Calculated properties

Within r2SCAN+rVV10, Ba$_2$K$_3$Te$_6$U (C2/m, monoclinic) is found to have an effective electron mass at 3° to the a direction of 2.8 m0, an electron effective mass along the b axis of 6.0 m0 and a conduction-band effective mass at 3° from the normal to the (001) plane of 14 m0.

Within r2SCAN+U, CoGeO$_4$Pb (P2$_1$, monoclinic) (remark: the magnetic order is undecided) is found to have a magnetic moment per atom of 0.0 μB/atom.

Within r2SCAN with HSE06 band edges, an interstitial H atom (H$_{\mathrm{i}}$) in GaNi$_2$SbTi$_2$ (I$\bar{4}$2d, tetragonal) (under the most favorable growth conditions for the defect) is found to have a formation energy (charge +1, Fermi level at VBM) of 0.34 eV and a formation energy (charge 0, Fermi level at VBM) of 1.04 eV.

Cu$_4$GdIn (F$\bar{4}$3m, cubic) was studied in r²SCAN, where its maximum on-site magnetic moment equals 7.07 Bohr magnetons, its μ$_{0M}$ equals 0.00 T, its absolute DOS spin polarization at E$_F$ equals 0.00 % and its energy change from FM to the most stable non-FM ordering equals -8 meV per magnetic atom. As measured, it has an ordered moment of 6.9 μB (for Gd, 2 K, hot-neutron powder diffraction).